Laboratory data

TiO (Fm-3m, 8 atoms per cell, X-ray diffraction) | experimental | cell volume 73.77 Å³, or 9.22 Å³ per atom
Mg2CoH5 (Mg2CoH5 type, P4/nmm, 16 atoms per cell) | experimental | cell volume 131.3 Å³, or 8.21 Å³ per atom
NbAs2 (C2/m, Z = 4, 295 K, diffraction) | experimental | cell volume 216.1 Å³, or 18.01 Å³ per atom
YOF (R-3m, hexagonal axes, Z = 6, powder, X-ray diffraction) | experimental | cell volume 235.9 Å³, or 13.10 Å³ per atom
LaCdAu (P-62m, 9 atoms per cell, diffraction) | experimental | cell volume 222.6 Å³, or 24.74 Å³ per atom
NpH16C4N8ClO6 (C2/c, Z = 4, diffraction) | experimental | cell volume 1457 Å³, or 10.12 Å³ per atom
InNi2 (P63/mmc, Z = 2, diffraction) | experimental | cell volume 77.85 Å³, or 12.97 Å³ per atom
C8H8N4S (P-1, 42 atoms per cell, diffraction) | experimental | cell volume 426.7 Å³, or 10.16 Å³ per atom